Computed values

Formula  Symmetry  Case  experiment  Functional  Remark  ΔH_f [eV atom⁻¹]
HfNbPd4  Pmmm  -  -  DFT (LDA)  doubtful: it includes the strain energy of another functional's geometry  -0.60
Ca2SeF2  I4/mmm  -  -  DFT-r2SCAN  -  -3.41
Ti4InPb  C2/m  superlattice period 2 + 2  -  DFT-r2SCAN  -  -0.16
CsLi2F3  Immm  -  -  WC  -  -3.06
Rh2BiSb  P2_1/m  -  -  r2SCAN+rVV10  -  -0.37
Na4CsI5  Immm  -  -  PET-MAD-S 1.6 (machine-learned potential)  -  -1.61
Mg4SnSi  P4/mmm  -  -  DFT-r2SCAN  -  -0.21
BaNd2ZnO5  I4/mcm  -  -  HSE06+D3  -  -2.98
La2GeSi2  Cmcm  -  -  DFT-r2SCAN  -  -0.78
TaNb6W  Amm2  -  -  DFT-r2SCAN  -  0.00
Mg8Ni2Pt  C2/m  -  -  DFT-r2SCAN  -  -0.22
UPdSb2  P4/nmm  -  -  DFT-r2SCAN  -  -0.64
1T-NbS2  P-3m1  -  NbS2 (phase not stated): formation enthalpy = -356 kJ/mol (298.15 K)  DFT (LDA)  doubtful: it includes the strain energy of another functional's geometry  -1.31
Sr2CaMg3  P4/mmm  -  -  OFR2  doubtful: it includes the strain energy of another functional's geometry  -0.06
Zr4NiIrGe2Si2  Cm  -  -  DFT-r2SCAN  -  -0.97
YO  R-3m  -  -  DFT-r2SCAN  -  -3.14
Ac2CuO4  I4/mmm  -  -  DFT-r2SCAN  -  -2.83
Cu2As2O7  C2/m  -  -  DFT-r2SCAN  -  -1.10
La2RhIn4Ge2  I4/mmm  -  -  rev-vdW-DF2  doubtful: it includes the strain energy of another functional's geometry  -0.57
BaCaHgP2  Cmc21  -  -  r2SCAN+rVV10  -  -1.05
YPd2Pt  P4/mmm  -  -  DFT-r2SCAN  -  -0.95
Ag2Nb(S2)(P2S6)  Pnma  -  -  B3LYP  -  -0.47
FeRu2RhAl5  Cmcm  -  -  DFT-r2SCAN  -  -0.72
As3Se4  R-3m  -  -  r2SCAN+rVV10  -  0.00
LiHfPtAl  F-43m  -  -  HSEsol  -  -1.01
Ta3Co4Rh  Cmmm  -  -  DFT-HSE06  -  0.04
ScNi  Pnma  -  ScNi (Pm-3m): formation enthalpy = -89.4 kJ/mol (powder, direct synthesis calorimetry)  DFT-r2SCAN  -  -0.45
CoCuAs  P4/nmm  -  -  PET-OMat-S (machine-learned potential)  -  -0.11
InGaSb2  P-4m2  -  -  DFT-r2SCAN  -  0.05
C20H24As2Cl2O4S4  P-1  -  -  r2SCAN+rVV10  -  -0.20
chalcopyrite AgInSe2  -  -  formation enthalpy = -241.8 kJ/mol  rVV10  -  -0.36
LiBaAlBi2  I-4m2  -  -  r2SCAN+rVV10  -  -0.68